Within PBEsol, trigonal TaWMoP3 in P3m1, no. 156 is found to have an electrical resistivity at 300 K of 18 μΩ cm.

NaAlSi in P4/nmm (+2% biaxial strain in the (001) plane) was studied in PBEsol (remark: doubtful), where its electrical resistivity at 300 K equals 87 μΩ cm. As measured, unstrained NaAlSi (anti-PbFCl type, tetragonal, P4/nmm) has a resistivity of 900 μΩ cm (single crystal, in the basal plane, 300 K, four-terminal resistivity).

Within PBEsol, cubic Ag in Fm-3m, no. 225 (shear strain of +3% between the [001] and [110] directions) is found to have an electrical resistivity at 300 K of 2 μΩ cm. Experiment gives unstrained Ag (Fm-3m) a resistivity of 1.59 μΩ cm (DC).

Within r2SCAN, ε-TiH2 in I4/mmm (+3.38% shear strain between [001] and [110]) is found to have an electrical resistivity at 300 K of 21 μΩ cm. In the lab, unstrained TiH2 (Fm-3m) shows a resistivity of 71 μΩ cm (polycrystal, 298 K, AC impedance at 10 Hz).

Within r2SCAN, L12 TiAl3 in Pm-3m is found to have an electrical resistivity at 300 K of 11 μΩ cm. Experiment gives TiAl3 (phase not stated) a resistivity of 16.5 μΩ cm (fused sample).

Within PBEsol, HfZrN2 in P-6m2 is found to have an electrical resistivity at 300 K of 15 μΩ cm.

Within r2SCAN, ThSb2 in P4/nmm is found to have an electrical resistivity at 300 K of 24 μΩ cm.

Within PBEsol, tetragonal CaNiBN in P4/nmm, no. 129 is found to have an electrical resistivity at 300 K of 40 μΩ cm.

Nb2AlC MAX phase in P63/mmc, no. 194 (pressurized to 4 GPa) was studied in PBEsol, where its electrical resistivity at 300 K equals 15 μΩ cm. As measured, Nb2AlC (P63/mmc) at ambient pressure has a resistivity of 29.4 μΩ cm (ceramic).

rock salt ScP in Fm-3m, no. 225 was studied in PBEsol, where its electrical resistivity at 300 K equals 12 μΩ cm.

rhombohedral HfZrC in R3m, no. 160 was studied in PBEsol, where its electrical resistivity at 300 K equals 22 μΩ cm.

Within r2SCAN, SrPt3Be2 in P6/mmm is found to have an electrical resistivity at 300 K of 9 μΩ cm.

NaCl-type YAs (-3% (001) biaxial strain) was studied in r2SCAN (remark: doubtful), where its electrical resistivity at 300 K equals 25 μΩ cm.

δ-Al3Ni2 in P-3m1, no. 164 was studied in PBEsol, where its electrical resistivity at 300 K equals 5 μΩ cm.

Within r2SCAN, tetragonal TaAs2 in I4/mmm, no. 139 is found to have an electrical resistivity at 300 K of 17 μΩ cm.

tetragonal NbMo in P4/nmm, no. 129 (m/n superlattice, m = 2, n = 2) was studied in PBEsol, where its electrical resistivity at 300 K equals 5 μΩ cm.

B1 ScS was studied in PBEsol (remark: doubtful), where its electrical resistivity at 300 K equals 28 μΩ cm. Experiment gives it a resistivity of 20 μΩ cm (300 K).

CaPd3In2 in P6mm was studied in r2SCAN, where its electrical resistivity at 300 K equals 9 μΩ cm.

trigonal AuAg2Cd in P-3m1, no. 164 (lattice parameters set to AuAg2In values) was studied in PBEsol, where its electrical resistivity at 300 K equals 6 μΩ cm.

Within PBEsol, trigonal CaSn2Ge2 in P-3m1, no. 164 is found to have an electrical resistivity at 300 K of 33 μΩ cm.

tetragonal NbSiAs in P4/nmm, no. 129 (-3.6% (001) biaxial strain) was studied in PBEsol (remark: doubtful: the k-mesh, or the interpolation on it, may be too coarse), where its electrical resistivity at 300 K equals 28 μΩ cm. As measured, unstrained NbSiAs (P4/nmm) has a resistivity of 410 μΩ cm (300 K).

cubic LaH2 was studied in r2SCAN, where its electrical resistivity at 300 K equals 22 μΩ cm. In the lab, it shows a resistivity of 30 μΩ cm (295 K).

hcp Zn in P63/mmc was studied in PBEsol (remark: doubtful), where its electrical resistivity at 300 K equals 7 μΩ cm. Experimentally, it has a resistivity of 6 μΩ cm (approximate value).

α-Ti (-0.8% (0001) biaxial strain) was studied in r2SCAN, where its electrical resistivity at 300 K equals 44 μΩ cm. In the lab, unstrained Ti (P63/mmc) shows a resistivity of 42 μΩ cm (bulk).

Within PBEsol, C15 LuNi2 is found to have an electrical resistivity at 300 K of 22 μΩ cm.

Lu in P63/mmc (-1% uniaxial strain along [0001]) was studied in PBEsol, where its electrical resistivity at 300 K equals 37 μΩ cm. In the lab, unstrained Lu (hexagonal, P63/mmc) shows a resistivity of 58.2 μΩ cm (290 to 300 K).

Within PBEsol, C54-TiSi2 is found to have an electrical resistivity at 300 K of 11 μΩ cm. Experimentally, it has a resistivity of 18 μΩ cm (298 K).

Within PBEsol, ZrZnGa in Cmmm is found to have an electrical resistivity at 300 K of 26 μΩ cm.

cubic Ni3Si in Pm-3m, no. 221 was studied in r2SCAN, where its electrical resistivity at 300 K equals 36 μΩ cm. Experiment gives Ni3Si (Pm-3m) a resistivity of 93 μΩ cm (293 K).

Within PBEsol, beta-MoB2 in R-3m, no. 166 (+1.5% (0001) biaxial strain) is found to have an electrical resistivity at 300 K of 10 μΩ cm. Experimentally, unstrained MoB2 (hexagonal, P6/mmm) has a resistivity of 45 μΩ cm.

tetragonal CaNiCuSi2 in I-4m2, no. 119 was studied in PBEsol, where its electrical resistivity at 300 K equals 13 μΩ cm.

tetragonal Ta2RuCu in I4/mmm, no. 139 was studied in PBEsol, where its electrical resistivity at 300 K equals 27 μΩ cm.